At the r2SCAN meta-GGA level, Si$_{0.36}$Te$_{0.09}$Se$_{0.55}$ glass (remark: a learned potential made the glass) shows a static dielectric constant of 6.710.
At the r2SCAN+rVV10 level, tetragonal SrInAlTe$_{4}$ [P4/nbm] shows a one-dimensional r.m.s. amplitude of vibration of strontium atoms at 298 K of 0.135 angstrom, a one-dimensional r.m.s. amplitude of vibration of indium atoms at 298 K of 0.123 angstrom, a one-dimensional r.m.s. amplitude of vibration of aluminum atoms at 298 K of 0.117 angstrom and a one-dimensional r.m.s. amplitude of vibration of tellurium atoms at 298 K of 0.118 angstrom.
At the r2SCAN+D3(BJ) level, hexagonal Ba$_{2}$MgCl$_{6}$ [P-62m] shows an effective mass of electrons of 0.56 m0.
According to r2SCAN meta-GGA, vysotskite (PdS) has an enthalpy of formation of -0.47 eV per atom. As measured, it has a formation enthalpy of -75 kJ/mol.
At the PET-OMAD-S (machine-learned potential) level, gamma-TiAl [P4/mmm] (+1.2% shear strain between [001] and [110]) (remark: without LO-TO splitting) shows an ω$_{max}$(Γ) of 307 1/cm.
At the r2SCAN+rVV10 level, C2H6ONCl [P21/m] shows a C$_{46}$ of 1.1 GPa.
According to r2SCAN with HSE06 band edges, the PtCoO$_{2}$/InP(100) contact (remark: this method failed its lab check) has an electron barrier height of 0.37 eV and a hole barrier height of 0.96 eV.
At the LAK level, CsCl-type VRu shows a volume per atom of 13.8 Å³/atom. In the lab, VRu (Pm-3m) shows a volume of 13.37 Å³/atom (diffraction).
At the r2SCAN meta-GGA level, orthorhombic Mg$_{2}$Pd$_{5}$As [Pbam] shows a reflectance at 450 nm of 55 %, a reflectance at 550 nm of 60 %, a reflectance at 633 nm of 60 % and a reflectance at 650 nm of 61 %.
At the r2SCAN meta-GGA level, triclinic Lu$_{4}$Zr$_{3}$O$_{12}$ [P1] shows a C$_{45}$ of -2.4 GPa, a C$_{46}$ of 3.4 GPa and a C$_{56}$ of 2.9 GPa.
According to HSE06 hybrid DFT, rhombohedral CoPtF$_{6}$ [R-3] has a lowest zone-center optical phonon frequency (negative if imaginary) of 126.2 1/cm.
According to PET-OMAD-S (machine-learned potential), orthorhombic Y$_{2}$PtCu [Amm2] has a lowest zone-center optical phonon frequency (negative if imaginary) of 103.0 1/cm.
At the r2SCAN meta-GGA level, triclinic MgCd$_{5}$S$_{4}$Te$_{2}$ [P1] shows a lowest zone-center optical phonon frequency (negative if imaginary) of 37.01 1/cm.
At the r2SCAN with HSE06 band edges level, the sulfur self-interstitial in monoclinic AuInS [P2$_{1}$/c] (in the growth limit that most favours this defect) (remark: further charges may be stable) shows a formation energy for E$_{F}$ in the middle of the band gap of 1.72 eV.
At the vdW-DF level, zircon-type LuPO$_{4}$ [I4$_{1}$/amd] shows an enthalpy of formation of -3.01 eV per atom. Experimentally, it has a formation enthalpy of -1956 kJ/mol (powder, 298.15 K, oxide-melt solution calorimetry).
At the r2SCAN meta-GGA level, a neutral K-on-Ag antisite in Rb2KAg3Sb2 [R-3m] (32-atom cell, from the pure elements) shows an E$_{f}$ of 0.45 eV.
At the r2SCAN+rVV10 level, rhombohedral NbMo$_{2}$Te$_{4}$Se$_{2}$ [R3m] shows a C$_{11}$ of 133 GPa, a C$_{12}$ of 33.3 GPa, a C$_{13}$ of 17.1 GPa, a C$_{33}$ of 36.0 GPa, a C$_{44}$ of 15.4 GPa and a C$_{14}$ of 1.3 GPa.
At the GGA-PBEsol level, tetragonal Sc$_{4}$Zr$_{2}$Al$_{2}$ON [I4/mmm] shows a lowest zone-center optical phonon frequency (negative if imaginary) of 91.27 1/cm.
According to r2SCAN+rVV10, the 1L GeS/NiTe$_{2}$ interface has an ideal work of separation (unrelaxed) of 0.360 J/m², an interfacial spacing of 3.185 angstrom, a WF of the contact of 4.653 eV and a change in vacuum level upon adsorption of the 2D material of -0.084 eV.
According to r2SCAN+rVV10, XeF4 [P21/c] has a B$_{0}$ of 18 GPa.
At the r2SCAN+rVV10 with HSE06 band edges level, BaF$_{2}$(110) (Fm-3m) on top of MgTe$_{2}$O$_{5}$(110) (Pbcn), fit 2 shows a valence band offset ΔE$_{v}$ (positive if lower in MgTe$_{2}$O$_{5}$) of -3.29 eV and a conduction band offset ΔE$_{c}$ (positive if lower in MgTe$_{2}$O$_{5}$) of 2.27 eV.
At the r2SCAN+U level, orthorhombic NaV$_{2}$O$_{5}$ [Pmn2$_{1}$] shows a ΔE$_{hull}$ of 0.0 meV atom⁻¹ and a crystal density of 3.48 g/cm^3. In the lab, it shows a density of 3.47 g/cm³ (α', X-ray density from lattice constants).
According to r2SCAN+U, orthorhombic TlSr$_{2}$FeO$_{5}$ [Cmc2$_{1}$] has an effective mass of electrons of 0.44 m0.
At the GGA-PBEsol level, LiNbO3-type ZnTiO$_{3}$ [R3c] (under uniaxial strain of -1.6% in the [1-100] direction) shows an energy relative to the unstrained structure of 1.871 meV atom⁻¹ and an applied uniaxial stress (σ > 0 for tension) of -3.700 GPa.